Calculated properties

With DFT-r2SCAN, we obtain for K<sub>2</sub>Ce(PO<sub>4</sub>)<sub>2</sub> in I4<sub>1</sub>/amd, No. 141 a K 3p electron count per atom (filled states) of 6.0, a centre of gravity of the occupied K 3p states with respect to the top of the valence band of -11.91 eV, a Ce 5d electron count per atom (filled states) of 1.4, a centre of gravity of the occupied Ce 5d states with respect to the top of the valence band of -3.45 eV, a Ce 4f electron count per atom (filled states) of 0.8 and a centre of gravity of the occupied Ce 4f states with respect to the top of the valence band of -1.53 eV.

With DFT (LDA), we obtain for Nb<sub>3</sub>Sc<sub>2</sub>Zn in P4/mmm, No. 123 a volume per atom of 17.6 Å³ per atom.

With DFT-HSE06, we obtain for the (010) surface of Rb2S3 in Cmc21 (ending in S over 2 S, from the bulk band edges) an E<sub>vac</sub> − E<sub>VBM</sub> of 5.18 eV.

Calculations on As at the Se position in Al<sub>2</sub>Se<sub>3</sub> in Cc, No. 9 (site 4a at 0.36 0.41 0.12) with r2SCAN with HSE06 band edges (remark: further charges may be stable) yield a zero-phonon line energy E<sub>ZPL</sub> for capture of an electron by the defect with charge 0 of 1.96 eV, a relaxation energy E<sub>rel</sub> (electron capture, initial charge 0) of 0.56 eV, a mean phonon energy of the q → q − 1 electron-capture transition with q = 0 of 32 meV, a lower limit on the Huang–Rhys factor for electron capture by a center of charge 0 of 17.5, a classical barrier for electron capture by multiphonon emission at a center of charge 0 of 0.89 eV and a peak emission energy E<sub>em</sub> for electron capture at charge 0 (if radiative) of 1.41 eV.

With r2SCAN with HSE06 band edges, we obtain for Fe at the Zn position in SrZn<sub>2</sub>As<sub>2</sub> in P-3m1, No. 164 (in the growth that favours it most) a formation energy (E<sub>F</sub> = E<sub>g</sub>/2) of 0.48 eV.

Calculations on BaCrF<sub>5</sub> in P2<sub>1</sub>2<sub>1</sub>2<sub>1</sub>, No. 19 with r2SCAN+U shifted to the HSE06 gap yield a refractive index at 589 nm for light polarized along a of 1.56, a real part of the refractive index for E ∥ b at 589 nm of 1.58 and a refractive index along the c axis at 589 nm of 1.58.

With DFT-HSE06, we obtain for Pd5Sn in C2/m a volume per atom of 15.6 Å³ per atom.

With r2SCAN+rVV10, we obtain for InSb<sub>4</sub>Te<sub>7</sub> in P-3m1, No. 164 an intermediate-to-maximum principal plasma frequency ratio of 1, a solar absorptance α<sub>s</sub> (flat surface) of 35 %, a visible light transmission (VLT) at 10 nm film thickness of 9 %, a plasmonic quality factor −ε<sub>1</sub>/ε<sub>2</sub> at 633 nm of 0.00, a reflectance R at λ = 633 nm of 65 % and a difference in reflectivity between polarization directions at a wavelength of 633 nm of 3 points.

With DFT-r2SCAN, we obtain for ordered AgAlSe<sub>0.5</sub>S<sub>1.5</sub> in C2, No. 5 (at 300 K) a 50% thermal conductivity accumulation frequency at 100 nm grain size of 44 cm-1 and a 90% thermal conductivity accumulation frequency at 100 nm grain size of 301 cm-1.

Calculations on Y<sub>2</sub>Ni<sub>2</sub>O<sub>7</sub> in Fd-3m, No. 227 with DFT-HSE06 yield a volume per atom of 10.6 Å³ per atom.

Calculations on N at the O position in ordered Ga<sub>0.5</sub>Al<sub>1.5</sub>O<sub>3</sub> in P-1, No. 2 (site 2i at 0.26 0.51 0.0) with DFT-HSE06 yield a zero-phonon line for hole capture in charge state -1 of 3.19 eV, a structural relaxation energy after a defect of charge -1 captures a hole of 1.22 eV, a ⟨ħω⟩ (h⁺ capture, initial q = -1) of 79 meV, a HR factor S, lower limit (h⁺ capture, charge state -1) of 15.5, a ΔE<sub>b</sub> (classical, nonradiative hole capture, q = -1) of 0.79 eV and a peak photon energy emitted if hole capture by the -1 charge state is radiative of 1.96 eV.

Calculations on xenotime TmPO<sub>4</sub> with revPBE+D3 (remark: without LO-TO splitting) yield a highest-frequency Γ mode without LO–TO splitting of 1038 cm-1. As measured, it has a highest zone-centre phonon of 1061 cm⁻¹ (295 K, micro-Raman).